formula; symmetry; system; method; result; measured
InSiP3; Pnma; evaluated at temperature T = 300 K; r²SCAN; "lattice thermal conductivity along the a axis 4.1 W m-1 K-1; lattice contribution to the b-axis thermal conductivity 4.9 W m-1 K-1; κph ∥ c 2.6 W m-1 K-1"; -
La2TiS5; Pnma; evaluated at temperature T = 300 K; r²SCAN; "lattice contribution to the thermal conductivity 2.1 W m-1 K-1; kL (no isotope scattering) 2.2 W m-1 K-1; lattice thermal conductivity at a grain size of 100 nm 1.6 W m-1 K-1; lattice thermal diffusivity αL 1.2 mm²/s; heat capacity at constant volume (Cv) 1.80 MJ/(m³ K); heat-capacity-weighted anharmonic linewidth (% of frequency) 2.0"; -
YCrGeO5; Pbam; evaluated at temperature T = 600 K; r2SCAN+U; "lattice thermal conductivity along the a axis 3.3 W m-1 K-1; lattice contribution to the b-axis thermal conductivity 4.8 W m-1 K-1; κph ∥ c 4.2 W m-1 K-1"; -
ilmenite CdSnO3; R-3; evaluated at temperature T = 600 K; r²SCAN; "lattice thermal conductivity along the a axis 4.4 W m-1 K-1; lattice contribution to the b-axis thermal conductivity 4.4 W m-1 K-1; κph ∥ c 3.0 W m-1 K-1"; -
La2OS2; Pnma; evaluated at temperature T = 300 K; r²SCAN; "lattice contribution to the thermal conductivity 3.1 W m-1 K-1; kL (no isotope scattering) 3.1 W m-1 K-1; lattice thermal conductivity at a grain size of 100 nm 2.1 W m-1 K-1; lattice thermal diffusivity αL 1.9 mm²/s; heat capacity at constant volume (Cv) 1.62 MJ/(m³ K); heat-capacity-weighted anharmonic linewidth (% of frequency) 2.0"; -
ZnInGaTe2Se2; P1; evaluated at temperature T = 600 K; r2SCAN+rVV10; "lattice thermal conductivity along the a axis 2.1 W m-1 K-1; lattice contribution to the b-axis thermal conductivity 2.2 W m-1 K-1; κph ∥ c 2.7 W m-1 K-1"; -
AgMg(CO3)2; P-1; evaluated at temperature T = 300 K; r²SCAN; "lattice contribution to the thermal conductivity 6.5 W m-1 K-1; kL (no isotope scattering) 6.6 W m-1 K-1; lattice thermal conductivity at a grain size of 100 nm 4.8 W m-1 K-1; lattice thermal diffusivity αL 2.6 mm²/s; heat capacity at constant volume (Cv) 2.50 MJ/(m³ K); heat-capacity-weighted anharmonic linewidth (% of frequency) 1.6"; -
rhombohedral ScF3; R-3c; evaluated at temperature T = 300 K; r²SCAN; "lattice contribution to the thermal conductivity 4.1 W m-1 K-1; kL (no isotope scattering) 4.1 W m-1 K-1; lattice thermal conductivity at a grain size of 100 nm 4.0 W m-1 K-1; lattice thermal diffusivity αL 1.9 mm²/s; heat capacity at constant volume (Cv) 2.18 MJ/(m³ K); heat-capacity-weighted anharmonic linewidth (% of frequency) 5.4"; ScF3 (Pm-3m): thermal conductivity 9.6 W/(m K) (single crystal, 300 K, absolute steady-state axial heat flow)
BiCdSe2I; C2/m; evaluated at temperature T = 300 K; r2SCAN+rVV10; "lattice contribution to the thermal conductivity 0.68 W m-1 K-1; kL (no isotope scattering) 0.68 W m-1 K-1; lattice thermal conductivity at a grain size of 100 nm 0.58 W m-1 K-1; lattice thermal diffusivity αL 0.49 mm²/s; heat capacity at constant volume (Cv) 1.39 MJ/(m³ K); heat-capacity-weighted anharmonic linewidth (% of frequency) 6.4"; -
TlDyTe2; R-3m; evaluated at temperature T = 300 K; r2SCAN+rVV10; "lattice contribution to the thermal conductivity 1.3 W m-1 K-1; kL (no isotope scattering) 1.3 W m-1 K-1; lattice thermal conductivity at a grain size of 100 nm 1.0 W m-1 K-1; lattice thermal diffusivity αL 1.1 mm²/s; heat capacity at constant volume (Cv) 1.20 MJ/(m³ K); heat-capacity-weighted anharmonic linewidth (% of frequency) 3.2"; -
Mg4Sb2O9; P-3c1; evaluated at temperature T = 300 K; r²SCAN; "lattice thermal conductivity along the a axis 11 W m-1 K-1; lattice contribution to the b-axis thermal conductivity 11 W m-1 K-1; κph ∥ c 12 W m-1 K-1"; -
MgFeInO4; Imma; evaluated at temperature T = 600 K; r2SCAN+U; "lattice contribution to the thermal conductivity 8.7 W m-1 K-1; kL (no isotope scattering) 8.7 W m-1 K-1; lattice thermal conductivity at a grain size of 100 nm 5.2 W m-1 K-1; lattice thermal diffusivity αL 2.6 mm²/s; heat capacity at constant volume (Cv) 3.34 MJ/(m³ K); heat-capacity-weighted anharmonic linewidth (% of frequency) 2.7"; -
CaMn2O4 marokite; -; evaluated at temperature T = 300 K; r2SCAN+U; "lattice thermal conductivity along the a axis 5.1 W m-1 K-1; lattice contribution to the b-axis thermal conductivity 5.3 W m-1 K-1; κph ∥ c 7.6 W m-1 K-1"; -
Ba2Zn2Sb2O; P63/mmc; at 300 K; r2SCAN+rVV10; "lattice thermal conductivity along the a axis 3.6 W m-1 K-1; lattice contribution to the b-axis thermal conductivity 3.6 W m-1 K-1; κph ∥ c 2.8 W m-1 K-1"; -
AgIn2AsTe2; I-4m2; evaluated at temperature T = 300 K; r2SCAN+rVV10; "lattice thermal conductivity along the a axis 2.4 W m-1 K-1; lattice contribution to the b-axis thermal conductivity 2.4 W m-1 K-1; κph ∥ c 1.3 W m-1 K-1"; -
Ga2Te2S; Cc; evaluated at temperature T = 600 K; r2SCAN+rVV10; "lattice thermal conductivity along the a axis 1.8 W m-1 K-1; lattice contribution to the b-axis thermal conductivity 1.7 W m-1 K-1; κph ∥ c 2.4 W m-1 K-1"; -
AlVW2O8; P2/c; at 600 K; r2SCAN+U; "lattice contribution to the thermal conductivity 5.2 W m-1 K-1; kL (no isotope scattering) 5.2 W m-1 K-1; lattice thermal conductivity at a grain size of 100 nm 3.9 W m-1 K-1; lattice thermal diffusivity αL 1.4 mm²/s; heat capacity at constant volume (Cv) 3.63 MJ/(m³ K); heat-capacity-weighted anharmonic linewidth (% of frequency) 2.8"; -
Sr2InNbO6; P2_1/c; evaluated at temperature T = 300 K; r²SCAN; "lattice contribution to the thermal conductivity 3.6 W m-1 K-1; kL (no isotope scattering) 3.6 W m-1 K-1; lattice thermal conductivity at a grain size of 100 nm 2.8 W m-1 K-1; lattice thermal diffusivity αL 1.4 mm²/s; heat capacity at constant volume (Cv) 2.51 MJ/(m³ K); heat-capacity-weighted anharmonic linewidth (% of frequency) 3.1"; -
delafossite CuInO2; R-3m; at 300 K; r²SCAN; "lattice contribution to the thermal conductivity 30 W m-1 K-1; kL (no isotope scattering) 31 W m-1 K-1; lattice thermal conductivity at a grain size of 100 nm 14 W m-1 K-1; lattice thermal diffusivity αL 12 mm²/s; heat capacity at constant volume (Cv) 2.44 MJ/(m³ K); heat-capacity-weighted anharmonic linewidth (% of frequency) 1.1"; -
Sn3TeSe8; R-3m; evaluated at temperature T = 300 K; r2SCAN+rVV10; "lattice thermal conductivity along the a axis 5.8 W m-1 K-1; lattice contribution to the b-axis thermal conductivity 5.8 W m-1 K-1; κph ∥ c 1.2 W m-1 K-1"; -
Ca2NbN3; Cmc2_1; evaluated at temperature T = 300 K; r²SCAN; "lattice contribution to the thermal conductivity 17 W m-1 K-1; kL (no isotope scattering) 17 W m-1 K-1; lattice thermal conductivity at a grain size of 100 nm 9.4 W m-1 K-1; lattice thermal diffusivity αL 8.4 mm²/s; heat capacity at constant volume (Cv) 1.97 MJ/(m³ K); heat-capacity-weighted anharmonic linewidth (% of frequency) 1.2"; -
ZnO; P3m1; evaluated at temperature T = 300 K; r²SCAN; "lattice contribution to the thermal conductivity 36 W m-1 K-1; kL (no isotope scattering) 39 W m-1 K-1; lattice thermal conductivity at a grain size of 100 nm 17 W m-1 K-1; lattice thermal diffusivity αL 13 mm²/s; heat capacity at constant volume (Cv) 2.81 MJ/(m³ K); heat-capacity-weighted anharmonic linewidth (% of frequency) 0.75"; ZnO (P63mc): thermal conductivity 0.6 W/(cm K)
Ga8As7P; F-43m; evaluated at temperature T = 300 K; r²SCAN; "lattice contribution to the thermal conductivity 35 W m-1 K-1; kL (no isotope scattering) 35 W m-1 K-1; lattice thermal conductivity at a grain size of 100 nm 12 W m-1 K-1; lattice thermal diffusivity αL 20 mm²/s; heat capacity at constant volume (Cv) 1.71 MJ/(m³ K); heat-capacity-weighted anharmonic linewidth (% of frequency) 0.53"; -
Cd2Si2As3P; C2; evaluated at temperature T = 300 K; r²SCAN; "lattice contribution to the thermal conductivity 8.4 W m-1 K-1; kL (no isotope scattering) 8.6 W m-1 K-1; lattice thermal conductivity at a grain size of 100 nm 2.9 W m-1 K-1; lattice thermal diffusivity αL 5.3 mm²/s; heat capacity at constant volume (Cv) 1.60 MJ/(m³ K); heat-capacity-weighted anharmonic linewidth (% of frequency) 0.97"; -